Gd2NpN4 [Pbam, No. 55] by HSE06 → calculated direct band gap 2.62 eV
Ag2MnTi2S6 [P-31m] by HSE06 → calculated direct band gap 1.26 eV
Rb3Np2O5F2 [I4/mmm, No. 139] by HSE06 → calculated direct band gap 2.67 eV
silver tungstate [Pnnm, No. 58] by r²SCAN → calculated direct band gap 1.88 eV, bandgap calculated with spin–orbit coupling (SOC) 1.81 eV [measured: Ag2WO4 (Fd-3m): band gap 3.21 eV (powder, diffuse reflectance); Ag2WO4 (β): optical gap 2.93 eV (powder, UV-vis diffuse reflectance)]
BiCm3Sn4O14 [R-3m] by r²SCAN → calculated direct band gap 2.80 eV
K2BiScSe4 [P2/m, No. 10] by r2SCAN+rVV10 → calculated direct band gap 2.12 eV, bandgap calculated with spin–orbit coupling (SOC) 1.58 eV
Cs2UF8 [Imm2, No. 44] by HSE06 → calculated direct band gap 4.65 eV, bandgap calculated with spin–orbit coupling (SOC) 4.09 eV, calculated lowest direct bandgap including spin-orbit interaction 4.09 eV
YVSbO6 [Cc, No. 9] by HSE06 → calculated direct band gap 3.00 eV, bandgap calculated with spin–orbit coupling (SOC) 2.85 eV